Simulation summary

formula & space group & case & theory & average volume per atom [Å3/atom] & experimental value \\
\hline
Zr$_{4}$Ta$_{2}$BiSb & P4/mmm, #123 & 2 + 2 superlattice & OFR2 & 21.1 & - \\
BaSrZnB$_{2}$O$_{6}$ & Cm, #8 & - & MACE-MPA-0 (machine-learned potential) & 12.9 & - \\
Ba$_{3}$Ca$_{2}$ & R3c, #161 & - & r2SCAN & 58.1 & - \\
IrZn$_{2}$Al$_{4}$ & Cmcm, #63 & - & r2SCAN & 15.2 & - \\
Sc$_{2}$TiTaN$_{4}$ & P2/m, #10 & - & r2SCAN & 10.6 & - \\
ScInGa$_{2}$N$_{4}$ & R$\bar{3}$m, #166 & +1.2% biaxial strain in the (0001) plane & r2SCAN & 10.9 & - \\
La$_{5}$CSb$_{3}$ & P6$_{3}$/mcm, #193 & - & r2SCAN & 29.7 & - \\
Ba$_{3}$RhN$_{3}$ & P6$_{3}$/m, #176 & - & r2SCAN & 22.6 & - \\
K$_{3}$La$_{2}$InS$_{6}$ & C2/m, #12 & - & r²SCAN+rVV10 & 27.1 & - \\
Y$_{2}$PtP$_{2}$S & R$\bar{3}$m, #166 & - & r²SCAN+rVV10 & 19.2 & - \\
Cu2TeI5Br & P1 & - & rVV10 & 34.5 & - \\
MnO$_{2}$ & Pnnm, #58 & - & SevenNet-0 (machine-learned potential) & 9.7 & MnO2 (P42/mnm): volume 9.26 Å³/atom (diffraction) \\